DFT results

Q: What does r²SCAN+rVV10 give for C16H32O4 (space group P-1)?
A: The rigidity modulus is 5.6 GPa, the modulus of elasticity in tension is 14.5 GPa, the Poisson's ratio ν is 0.29, the theoretical density is 1.19 g/cm³, the modulus of hydrostatic compression is 11.0 GPa and the universal anisotropy index A^U is 0.81.

Task: estimate the r²SCAN+rVV10 result for monoclinic BaMnSe2 (space group P21/c, no. 14).
Answer: rigidity modulus 19.5 GPa, modulus of elasticity in tension 50.6 GPa, Poisson's ratio ν 0.30, theoretical density 5.03 g/cm³, modulus of hydrostatic compression 39.5 GPa and universal anisotropy index A^U 0.35

Q: What does r2SCAN give for monoclinic Mg2Te3O8 (space group C2/c, no. 15)?
A: The rigidity modulus is 35.3 GPa, the modulus of elasticity in tension is 85.9 GPa, the Poisson's ratio ν is 0.21, the theoretical density is 4.89 g/cm³, the modulus of hydrostatic compression is 50.2 GPa and the universal anisotropy index A^U is 0.40.

Q: What does r2SCAN give for LaNiRhSbP (space group P4/nmm)?
A: The rigidity modulus is 58.7 GPa, the modulus of elasticity in tension is 152 GPa, the Poisson's ratio ν is 0.30, the theoretical density is 8.11 g/cm³, the modulus of hydrostatic compression is 125 GPa and the universal anisotropy index A^U is 0.15.

Q: What does r²SCAN+rVV10 give for trigonal Sr3Ca6Sn2GeS12 (space group P3m1, no. 156)?
A: The rigidity modulus is 31 GPa.

When Bi2Te3 (R-3m) is measured, the shear modulus is 18 GPa (polycrystal, 300 K, resonant ultrasound), the Young's modulus is 32 GPa, the density is 7.7 g/cm³ (300 K) and the bulk modulus is 28.1 GPa (powder, equation-of-state fit below 3.2 GPa).
Task: estimate the r²SCAN+rVV10 result for trigonal Bi2Te3 (bismuth(III) telluride) (space group P-3m1, no. 164).
Answer: rigidity modulus 14.4 GPa, modulus of elasticity in tension 36.9 GPa, Poisson's ratio ν 0.28, theoretical density 7.46 g/cm³, modulus of hydrostatic compression 27.3 GPa and universal anisotropy index A^U 0.65

Q: What does r2SCAN give for triclinic Ni6Pt5 (space group P1, no. 1)?
A: The rigidity modulus is 87 GPa and the modulus of elasticity in tension is 229 GPa.

Task: estimate the r2SCAN result for tetragonal Ti4GeSb2 (space group I4/mcm, no. 140).
Answer: rigidity modulus 56 GPa and modulus of elasticity in tension 140 GPa

Task: estimate the r2SCAN result for monoclinic La3YMg (space group C2/m, no. 12).
Answer: rigidity modulus 16.8 GPa, modulus of elasticity in tension 42.2 GPa, Poisson's ratio ν 0.26, theoretical density 5.11 g/cm³, modulus of hydrostatic compression 29.0 GPa and universal anisotropy index A^U 1.9